DFT results

[r2SCAN] Ta3Cr (P4/mmm, tetragonal): energy of formation = 0.07 eV per atom
[r2SCAN+rVV10] AlIn3N3As (Pm, monoclinic): energy of formation = -0.31 eV per atom
[PET-MAD-S 1.6+D3(BJ) (machine-learned potential)] SrCaNBr (R-3m): energy of formation = -1.72 eV per atom
[r2SCAN] BaGaSbO5 (C2/c, monoclinic): energy of formation = -2.20 eV per atom
[HSE06+D3] Bi3Sc2IrO9 (P-3, trigonal): energy of formation = -1.86 eV per atom
[SevenNet-l3i5+D3(BJ) (machine-learned potential)] KSbO2 (C2/c, monoclinic) (remark: doubtful: it relaxed to a cell whose proportions differ from the given one's by over 8%): energy of formation = -1.62 eV per atom
[HSE06] Ta7Ru (Im-3m, cubic): energy of formation = -0.15 eV per atom
[rVV10] CaC2-type barium acetylide: energy of formation = -0.04 eV per atom [experiment: formation enthalpy -17.7 kcal/mol, or -0.256 eV/atom (298 K)]
[rSCAN] NaTaAs2 (I-42d, tetragonal): energy of formation = -0.24 eV per atom
[PBEsol] ZrAuAl2 (P4/mmm, tetragonal): energy of formation = -0.61 eV per atom
[r2SCAN+rVV10] RbPbIn2Br5 (Cmc21): energy of formation = -1.04 eV per atom
[r2SCAN] ilmenite-type lithium metaarsenate: energy of formation = -1.72 eV per atom
[r2SCAN+rVV10] Sr6P3S (P21/c, monoclinic): energy of formation = -1.36 eV per atom
[r2SCAN] La2PdCu3Ge4 (P-4m2): energy of formation = -0.64 eV per atom
[vdW-DF2] Ba4PbTe5 (I4/mmm, tetragonal): energy of formation = -1.63 eV per atom
[r2SCAN+rVV10] defect chalcopyrite zinc gallium telluride: energy of formation = -0.45 eV per atom
[HSE06] NbPt2SSe5 (P3m1) (remark: doubtful: it includes the strain energy of another functional's geometry): energy of formation = -0.61 eV per atom
[r2SCAN+rVV10] MnSbSe2 (P21/m, monoclinic): energy of formation = -0.50 eV per atom
[PET-OMat-S (machine-learned potential)] YLaSi2 (Amm2, orthorhombic): energy of formation = -0.76 eV per atom
[r2SCAN+SOC] Sr6GeN2 (C2/m, monoclinic) (remark: doubtful: it includes the strain energy of another functional's geometry): energy of formation = -0.58 eV per atom
[r2SCAN] CsPbPO4 (Pnma, orthorhombic): energy of formation = -2.21 eV per atom
[r2SCAN+U] La2NiAlO6 (C2/m, monoclinic): energy of formation = -3.05 eV per atom
[r2SCAN] Ca6NiAg2 (P21/c): energy of formation = -0.14 eV per atom
[MACE-MPA-0 (a learned potential that was trained on PBE), at its own relaxed structure and not DFT's] Heusler Co2TiAl: energy of formation = -0.62 eV per atom [experiment: formation enthalpy -220 kJ/mol (powder, 298 K, high-temperature direct synthesis calorimetry)]